Calculated properties

formula, space group, system, method, remark, result, expt.
AlNb₃P₆O₂₄, #146, holes, r2SCAN+SOC, "The holes are so heavy that they may hop rather than move in bands, which the calculation assumes", Seebeck coefficient at 600 K (doping 1e+18 per cm³) 795 μV/K; Seebeck coefficient at 600 K (doping 1e+19 per cm³) 596 μV/K; Seebeck coefficient at 600 K (doping 1e+20 per cm³) 398 μV/K; Seebeck coefficient at 600 K (doping 1e+21 per cm³) 200 μV/K, -
MgTe₂O₅, #60, Mg-on-Te antisite defect, r2SCAN with HSE06 band edges, further charges may be stable, transition level above valence band (-1/-2) 1.47 eV; transition level below conduction band (-1/-2) 1.90 eV, -
stannite-type ZnCu₂GeTe₄, -, -1.5% strain applied along the [100] axis, HISS, -, volume 27.0 Å³ per atom, -
Ni₃P₂, #12, -, r2SCAN, -, absorption of a small sphere in water (400 to 700 nm) 20 μm²/μm³; absorption of a small sphere in water (700 to 1350 nm) 5.9 μm²/μm³, -
GaIn₂As₃, #119, conduction-band electrons, HSE06+SOC, -, Seebeck coefficient at 600 K (doping 1e+18 per cm³) -188 μV/K; Seebeck coefficient at 600 K (doping 1e+19 per cm³) -71 μV/K, -
Mn2AlO6, P-31m, -, r2SCAN+U, -, mean Bader basin volume (Mn) 6.4 Å³; mean Bader basin volume (Al) 3.3 Å³; mean Bader basin volume (O) 10.9 Å³, -
MgSn(BO3)2, R-3, "Al on Mg's site, in the growth that favours it most", r2SCAN with HSE06 band edges, -, formation energy with Fermi level in mid gap -0.03 eV, -
NiTi₇, #229, -, r2SCAN, -, density 5.103 g/cm³; mean distance to the nearest neighbour 2.750 Å; lattice constant a 6.352 Å; mean distance from the Ti site to its 8 nearest neighbours 2.750 Å, -
Zn₁₁CuNb, #12, -, r2SCAN, -, mean Bader basin volume (Nb) 17.8 Å³; mean Bader basin volume (Cu) 12.8 Å³; mean Bader basin volume (Zn) 13.8 Å³, -
GaInSe₃, #36, -, r2SCAN+rVV10, -, mean electron effective mass 0.16 electron masses, -
Ag₃GeF₇, #8, -, r2SCAN, -, energy above hull 26 meV/atom; cohesive energy 3.56 eV/atom; density 5.73 g/cm³, -
CO2, Fm-3m, -, LDA, -, volume 7.0 Å³ per atom, "CO2 (Pa-3): volume = 14.82 Å³/atom (150 K, diffraction)"